Simulation summary

Compound, Symmetry, experiment, Theory, Result
orthorhombic AgAuZn3, Cmcm, -, DFT (r2SCAN), energy above the ground-state hull 65 meV atom⁻¹; cohesive energy per atom 2.22 eV per atom; D(E_F) 0.26 per eV per atom; unrenormalized Sommerfeld coefficient γ_0 3.05 mJ/(mol K²); crystal density 10.22 g/cc; formation energy with SOC -0.087 eV per atom
trigonal BaMnAsO6, P312, -, r²SCAN+U, energy above the ground-state hull 121 meV atom⁻¹; D(E_F) 0.14 per eV per atom; unrenormalized Sommerfeld coefficient γ_0 3.06 mJ/(mol K²); crystal density 4.90 g/cc
monoclinic Hf2VNi2Pd2As4, Pm, -, DFT (r2SCAN), energy above the ground-state hull 21 meV atom⁻¹; cohesive energy per atom 4.93 eV per atom; D(E_F) 0.26 per eV per atom; unrenormalized Sommerfeld coefficient γ_0 6.8 mJ/(mol K²); crystal density 9.63 g/cc; formation energy with SOC -0.709 eV per atom
monoclinic Mo2Pd8Cu, C2/m, -, DFT (r2SCAN), energy above the ground-state hull 29 meV atom⁻¹; cohesive energy per atom 4.42 eV per atom; D(E_F) 0.79 per eV per atom; unrenormalized Sommerfeld coefficient γ_0 20.6 mJ/(mol K²); crystal density 11.38 g/cc
monoclinic La2AuAl, P2_1/m, -, DFT (r2SCAN), energy above the ground-state hull 67 meV atom⁻¹; cohesive energy per atom 4.34 eV per atom; D(E_F) 0.66 per eV per atom; unrenormalized Sommerfeld coefficient γ_0 6.24 mJ/(mol K²); crystal density 7.29 g/cc; formation energy with SOC -0.638 eV per atom
Y3ScAu4, P4/mmm, -, DFT (r2SCAN), energy above the ground-state hull 40 meV atom⁻¹; cohesive energy per atom 4.65 eV per atom; D(E_F) 0.56 per eV per atom; unrenormalized Sommerfeld coefficient γ_0 10.48 mJ/(mol K²); crystal density 10.33 g/cc; formation energy with SOC -0.921 eV per atom
DyAl, Pbcm, "density 6.783 g/cm³ (rhombic, X-ray density)", DFT (r2SCAN), energy above the ground-state hull 0.0 meV atom⁻¹; D(E_F) 0.54 per eV per atom; unrenormalized Sommerfeld coefficient γ_0 2.56 mJ/(mol K²); crystal density 6.80 g/cc
orthorhombic AuSn2, Pnnm, "AuSn2 (Pbca): density 10.168 g/cm³ (296.9 K, specific gravity of alloy at this composition), formation enthalpy -10.14 kcal/mol (298.15 K)", DFT (r2SCAN), energy above the ground-state hull 0.0 meV atom⁻¹; cohesive energy per atom 3.41 eV per atom; D(E_F) 0.31 per eV per atom; unrenormalized Sommerfeld coefficient γ_0 2.22 mJ/(mol K²); crystal density 9.50 g/cc; formation energy with SOC -0.113 eV per atom
tetragonal SrAg3Ge, P4/nmm, -, DFT (r2SCAN), energy above the ground-state hull 52 meV atom⁻¹; cohesive energy per atom 3.12 eV per atom; D(E_F) 0.41 per eV per atom; unrenormalized Sommerfeld coefficient γ_0 4.75 mJ/(mol K²); crystal density 7.21 g/cc
orthorhombic MnFeAl2, Pmm2, -, DFT (r2SCAN), energy above the ground-state hull 33 meV atom⁻¹; cohesive energy per atom 4.03 eV per atom; D(E_F) 0.45 per eV per atom; unrenormalized Sommerfeld coefficient γ_0 4.24 mJ/(mol K²); crystal density 5.13 g/cc
monoclinic Sr2FePtO6, P2_1/c, -, r²SCAN+U, energy above the ground-state hull 0.0 meV atom⁻¹; D(E_F) 0.32 per eV per atom; unrenormalized Sommerfeld coefficient γ_0 7.7 mJ/(mol K²); crystal density 7.10 g/cc; formation energy with SOC -2.044 eV per atom
ZnPtRh2O6, Cmmm, -, DFT (r2SCAN), energy above the ground-state hull 47 meV atom⁻¹; cohesive energy per atom 4.47 eV per atom; D(E_F) 0.48 per eV per atom; unrenormalized Sommerfeld coefficient γ_0 11.3 mJ/(mol K²); crystal density 8.46 g/cc; formation energy with SOC -0.968 eV per atom
orthorhombic Zr2AlSn3, Amm2, -, DFT (r2SCAN), energy above the ground-state hull 21 meV atom⁻¹; cohesive energy per atom 4.58 eV per atom; D(E_F) 0.30 per eV per atom; unrenormalized Sommerfeld coefficient γ_0 4.20 mJ/(mol K²); crystal density 7.18 g/cc; formation energy with SOC -0.457 eV per atom
orthorhombic CeAsSe, Pnma, -, DFT (r2SCAN), energy above the ground-state hull 0.0 meV atom⁻¹; cohesive energy per atom 4.84 eV per atom; D(E_F) 0.29 per eV per atom; unrenormalized Sommerfeld coefficient γ_0 2.07 mJ/(mol K²); crystal density 6.51 g/cc
orthorhombic Fe5Si3, Pbam, "Fe5Si3 (hexagonal, P63/mcm): density 6.55 g/cm³", DFT (r2SCAN), energy above the ground-state hull 96 meV atom⁻¹; cohesive energy per atom 4.82 eV per atom; D(E_F) 0.52 per eV per atom; unrenormalized Sommerfeld coefficient γ_0 9.84 mJ/(mol K²); crystal density 6.71 g/cc
monoclinic In5Ga2Bi5, C2/m, -, r²SCAN+rVV10, energy above the ground-state hull 122 meV atom⁻¹; cohesive energy per atom 2.58 eV per atom; D(E_F) 0.42 per eV per atom; unrenormalized Sommerfeld coefficient γ_0 11.8 mJ/(mol K²); crystal density 8.53 g/cc; formation energy with SOC 0.088 eV per atom
monoclinic Ca3NiSb3, C2/m, -, r²SCAN+rVV10, energy above the ground-state hull 83 meV atom⁻¹; cohesive energy per atom 3.73 eV per atom; D(E_F) 0.38 per eV per atom; unrenormalized Sommerfeld coefficient γ_0 6.30 mJ/(mol K²); crystal density 5.01 g/cc; formation energy with SOC -0.883 eV per atom
tetragonal Ce2Sb, I4/mmm, -, r²SCAN+rVV10, energy above the ground-state hull 0.0 meV atom⁻¹; cohesive energy per atom 4.79 eV per atom; D(E_F) 1.30 per eV per atom; unrenormalized Sommerfeld coefficient γ_0 9.18 mJ/(mol K²); crystal density 7.34 g/cc
orthorhombic Y2Co5Si4, Fmmm, -, DFT (r2SCAN), energy above the ground-state hull 106 meV atom⁻¹; cohesive energy per atom 5.18 eV per atom; D(E_F) 0.53 per eV per atom; unrenormalized Sommerfeld coefficient γ_0 13.6 mJ/(mol K²); crystal density 6.17 g/cc
monoclinic K3SmU2S6, C2/m, -, r²SCAN+rVV10, energy above the ground-state hull 1 meV atom⁻¹; D(E_F) 0.06 per eV per atom; unrenormalized Sommerfeld coefficient γ_0 1.8 mJ/(mol K²); crystal density 4.82 g/cc; total magnetic moment without the 4f contribution 6 μB per formula unit; formation energy with SOC -1.888 eV per atom
tetragonal Ta2MnRu, P4/mmm, -, DFT (r2SCAN), energy above the ground-state hull 24 meV atom⁻¹; cohesive energy per atom 6.62 eV per atom; D(E_F) 0.46 per eV per atom; unrenormalized Sommerfeld coefficient γ_0 4.40 mJ/(mol K²); crystal density 14.45 g/cc; formation energy with SOC -0.276 eV per atom
orthorhombic ScPtGa, Pnma, -, DFT (r2SCAN), energy above the ground-state hull 0.0 meV atom⁻¹; cohesive energy per atom 5.33 eV per atom; D(E_F) 0.43 per eV per atom; unrenormalized Sommerfeld coefficient γ_0 3.06 mJ/(mol K²); crystal density 9.93 g/cc; formation energy with SOC -1.144 eV per atom
Ca2Pt4AgGa3, P-4m2, -, DFT (r2SCAN), energy above the ground-state hull 53 meV atom⁻¹; cohesive energy per atom 4.66 eV per atom; D(E_F) 0.35 per eV per atom; unrenormalized Sommerfeld coefficient γ_0 8.2 mJ/(mol K²); crystal density 10.36 g/cc; formation energy with SOC -0.799 eV per atom
hexagonal Hf4InC2Se, P-6m2, -, DFT (r2SCAN), energy above the ground-state hull 4 meV atom⁻¹; cohesive energy per atom 6.76 eV per atom; D(E_F) 0.16 per eV per atom; unrenormalized Sommerfeld coefficient γ_0 2.96 mJ/(mol K²); crystal density 11.56 g/cc; formation energy with SOC -1.059 eV per atom
monoclinic CuAg3, C2/m, -, DFT (r2SCAN), energy above the ground-state hull 57 meV atom⁻¹; cohesive energy per atom 3.07 eV per atom; D(E_F) 0.27 per eV per atom; unrenormalized Sommerfeld coefficient γ_0 2.52 mJ/(mol K²); crystal density 10.15 g/cc
tetragonal MgNi2In, P4/mmm, -, DFT (r2SCAN), energy above the ground-state hull 39 meV atom⁻¹; cohesive energy per atom 3.52 eV per atom; D(E_F) 0.58 per eV per atom; unrenormalized Sommerfeld coefficient γ_0 5.48 mJ/(mol K²); crystal density 7.41 g/cc
tetragonal SrPdAuGe2, I-4m2, -, DFT (r2SCAN), energy above the ground-state hull 11 meV atom⁻¹; cohesive energy per atom 4.03 eV per atom; D(E_F) 0.44 per eV per atom; unrenormalized Sommerfeld coefficient γ_0 5.20 mJ/(mol K²); crystal density 8.65 g/cc; formation energy with SOC -0.621 eV per atom
rhombohedral Hf4C3S, R-3m, -, DFT (r2SCAN), energy above the ground-state hull 50 meV atom⁻¹; cohesive energy per atom 7.65 eV per atom; D(E_F) 0.25 per eV per atom; unrenormalized Sommerfeld coefficient γ_0 4.64 mJ/(mol K²); crystal density 11.77 g/cc; formation energy with SOC -1.241 eV per atom
orthorhombic LaAg3Zn2, Cmcm, -, DFT (r2SCAN), energy above the ground-state hull 37 meV atom⁻¹; cohesive energy per atom 2.81 eV per atom; D(E_F) 0.37 per eV per atom; unrenormalized Sommerfeld coefficient γ_0 5.22 mJ/(mol K²); crystal density 8.14 g/cc
CdI2-type IrTe2, -, "density 10.3 g/cm³ (X-ray density); IrTe2 (C2/m): Sommerfeld coefficient 1.8 mJ/(mol K²) (at low temperatures, from the heat capacity, on a polycrystal)", r²SCAN+rVV10, energy above the ground-state hull 37 meV atom⁻¹; cohesive energy per atom 4.51 eV per atom; D(E_F) 0.57 per eV per atom; unrenormalized Sommerfeld coefficient γ_0 3.99 mJ/(mol K²); crystal density 10.17 g/cc; formation energy with SOC -0.300 eV per atom
Ca2Zn15Al2, R-3m, -, DFT (r2SCAN), energy above the ground-state hull 18 meV atom⁻¹; cohesive energy per atom 1.97 eV per atom; D(E_F) 0.22 per eV per atom; unrenormalized Sommerfeld coefficient γ_0 9.9 mJ/(mol K²); crystal density 6.11 g/cc
Mg3Zn3In8, Immm, -, DFT (r2SCAN), energy above the ground-state hull 78 meV atom⁻¹; cohesive energy per atom 2.06 eV per atom; D(E_F) 0.36 per eV per atom; unrenormalized Sommerfeld coefficient γ_0 11.9 mJ/(mol K²); crystal density 6.19 g/cc